First-principles data

According to PBEsol, breithauptite (NiSb) has an entropy (298.15 K) of 70.40 J/(mol K). As measured, it has a standard entropy of 78.3 J/(mol K) (γ, 298 K).
According to PBEsol, B2 IrY has an αV/3 (300 K) of 8.152 ppm/K, an average Grüneisen parameter at 300 K of 1.693, a Cp at 300 K of 49.32 J/(mol K) and an entropy (298.15 K) of 79.18 J/(mol K).
At the PET-OMAD, anharmonic (SCPH), at 300 K, on a structure that the potential relaxed and DFT didn't level, AuBaBiSn (Cmcm) (temperature: 300) shows a V(300 K) from SCPH with an ML potential of 30.66 A^3/atom and a SCPH vibrational entropy S_vib at 300 K (MLIP) of 209.6 J/(mol K).
At the PBEsol level, hexagonal B2Ta shows an entropy (298.15 K) of 47.73 J/(mol K). Measurements on it find a standard entropy of 44.4 J/(mol K) (298 K).
According to PET-OMAD-S (machine-learned potential), AuInO2 (P63/mmc) has an entropy (298.15 K) of 107.92 J/(mol K).
According to PBEsol, InN3Sc2 (I4/mmm) has a lowest zone-centre optic mode frequency (negative when imaginary) of 133.7 cm^-1, an αV/3 (300 K) of 8.743 ppm/K, a linear thermal expansivity normal to the c-axis at 300 K of 9.091 ppm/K, a CTE ∥ c at 300 K of 8.046 ppm/K, an average Grüneisen parameter at 300 K of 1.861 and a Cp at 300 K of 120.42 J/(mol K).
According to PBEsol, BLuS3 (R-3c) has a lowest zone-centre optic mode frequency (negative when imaginary) of 17.40 cm^-1, an αV/3 (300 K) of 1.425 ppm/K, an average Grüneisen parameter at 300 K of 0.177, a Cp at 300 K of 102.60 J/(mol K) and an entropy (298.15 K) of 144.20 J/(mol K).
According to PET-OMat, harmonic, at constant volume, on a structure that the potential relaxed and DFT didn't, DyN2Ta (P63/mmc) has a harmonic heat capacity at 298 K by a learned potential of 77.6 J/(mol K).
At the PET-OMAD-S (machine-learned potential) level, GeMgN2 (I-42d) shows a lowest zone-centre optic mode frequency (negative when imaginary) of 244.6 cm^-1, an αV/3 (300 K) of 4.159 ppm/K, an average Grüneisen parameter at 300 K of 0.764, a Cp at 300 K of 69.92 J/(mol K) and an entropy (298.15 K) of 59.80 J/(mol K).
At the r2SCAN, harmonic, at constant volume level, GaO4Ta (Cmmm) (element: Ta) shows a harmonic heat capacity CV at 298 K (r2SCAN) of 111.6 J/(mol K).
According to PBEsol, AsGaPTl (R3m) has an entropy (298.15 K) of 143.24 J/(mol K).
According to harmonic phonons in HSE06 (as a correction to r2SCAN's), H2K3NpO6 (Pccn) has a vibrational entropy at 298 K (HSE06) of 288 J/(mol K), a lattice heat capacity at 298 K from HSE06 harmonic phonons of 224 J/(mol K), a phonon ω_min over cell-doubling q (HSE06, < 0 if imaginary) of 26 cm^-1, a high-to-low edge ratio of the lowest-lying vibrational band gap with the HSE06 hybrid functional (1 for a gapless spectrum) of 1.16, a maximum HSE06 phonon frequency at Γ (no NAC) of 3748 cm^-1 and a HSE06 imaginary soft-mode frequency (most negative value, 0 if none) of 0 cm^-1.
At the PET-OMAD-S (machine-learned potential) level, KF (Fm-3m) shows an αV/3 (300 K) of 38.09 ppm/K, an average Grüneisen parameter at 300 K of 1.709, a Cp at 300 K of 50.16 J/(mol K) and an entropy (298.15 K) of 68.26 J/(mol K). As measured, it has a linear thermal expansion coefficient of 31.2 10⁻⁶/K (rocksalt, 293 K), a Grüneisen parameter of 1.45 (298.15 K, thermodynamic), a heat capacity of 49 J/(mol K) (298 K) and a standard entropy of 66.6 J/(mol K) (298 K).
At the PBEsol level, AlSb shows an αV/3 (300 K) of 3.942 ppm/K, an average Grüneisen parameter at 300 K of 0.495, a Cp at 300 K of 45.64 J/(mol K) and an entropy (298.15 K) of 66.54 J/(mol K). Measurements on it find a linear thermal expansion coefficient of 4.88 10⁻⁶/K (300 K), a Grüneisen parameter of 0.6 (high-temperature value, thermal expansion), a heat capacity of 48.4 J/(mol K) (273 K) and a standard entropy of 15.53 cal/(mol K) (298 K).
At the PBEsol, harmonic level, F6Ra2Sr (I4/mmm) shows a PBEsol first phonon gap edge ratio (upper/lower, 1 if gapless) of 1.07, a phonon zero-point energy (ZPE) with the PBEsol functional of 32.5 meV per atom and a vibrational entropy at 298 K (PBEsol) of 298.8 J/(mol K).
At the PBEsol level, Rh2CuAl (P4/mmm) shows a lowest zone-centre optic mode frequency (negative when imaginary) of 97.07 cm^-1, an αV/3 (300 K) of 9.114 ppm/K, an average Grüneisen parameter at 300 K of 1.970, a Cp at 300 K of 95.08 J/(mol K) and an entropy (298.15 K) of 115.48 J/(mol K).
According to LDA, B2 AlRu (pressure: 12 GPa) has an αV/3 (300 K) of 5.970 ppm/K, an average Grüneisen parameter at 300 K of 1.735, a Cp at 300 K of 44.44 J/(mol K) and an entropy (298.15 K) of 46.44 J/(mol K).
At the PET-OMAD-S (machine-learned potential) level, zinc-blende BP (F-43m) (at 10 GPa) shows an αV/3 (300 K) of 2.239 ppm/K, an average Grüneisen parameter at 300 K of 0.608, a Cp at 300 K of 28.80 J/(mol K) and an entropy (298.15 K) of 20.52 J/(mol K). As measured, BP (zincblende, F-43m) at ambient pressure has a linear thermal expansion coefficient of 3.65 10⁻⁶/K, a heat capacity of 30.25 J/(mol K) (298.15 K) and a standard entropy of 26.8 J/(mol K) (298.15 K).
At the PET-OMAD-S (machine-learned potential) level, MgSnZn (F-43m) shows a lowest zone-centre optic mode frequency (negative when imaginary) of 156.6 cm^-1, an αV/3 (300 K) of 26.18 ppm/K, an average Grüneisen parameter at 300 K of 2.301, a Cp at 300 K of 75.48 J/(mol K) and an entropy (298.15 K) of 112.05 J/(mol K).
At the PET-OMAD-S (machine-learned potential) level, RuGa (R-3m) shows an αV/3 (300 K) of 10.46 ppm/K, an average Grüneisen parameter at 300 K of 2.212, a Cp at 300 K of 48.02 J/(mol K) and an entropy (298.15 K) of 65.30 J/(mol K).
At the PBEsol, harmonic, at constant volume level, B4 MgS shows an isochoric heat capacity at T = 298 K from harmonic lattice dynamics (DFT-PBEsol) of 43.8 J/(mol K). Experimentally, MgS (Fm-3m) has a heat capacity of 45.6 J/(mol K) (298 K).
According to PBEsol, F3HK4 (Pm-3m) has an average high-frequency dielectric constant of 2.215, an αV/3 (300 K) of 34.35 ppm/K, an average Grüneisen parameter at 300 K of 1.538, a Cp at 300 K of 185.20 J/(mol K), an entropy (298.15 K) of 250.16 J/(mol K) and a direction-averaged n(0) of 1.488.
At the PBEsol+DMFT at 600 K with a fixed double counting, paramagnetic level, CaCu3Ru4O12 (Im-3) (double counting: fixed, kelvin: 600) shows a DMFT spectral gap in the paramagnetic state of 0.0 eV, a ratio of the DMFT effective mass to the band mass of 1.9, a DMFT-calculated electronic heat capacity coefficient per f.u. of 84.4 mJ/(mol K²), a maximum single-axis long-lived local moment of the paramagnetic phase from DMFT of 0.8 Bohr magnetons and a largest DMFT instantaneous on-site magnetic moment (z component) of 1.71 Bohr magnetons. When CaCu3Ru4O12 (Im-3) is measured, the Sommerfeld coefficient is 92 mJ/(mol K²) (above 2 K, from the low-temperature heat capacity, on a polycrystal).
According to PET-OMat, anharmonic (SCPH), on a structure that the potential relaxed and DFT didn't, AgPb3SbTe5 (R3m) (temperature: 600) has a vibrational contribution to the free energy at 600 K by SCPH with a machine-learned force field (MLFF) of -297.5 meV per atom and a SCPH vibrational entropy S_vib at 600 K (MLIP) of 724 J/(mol K).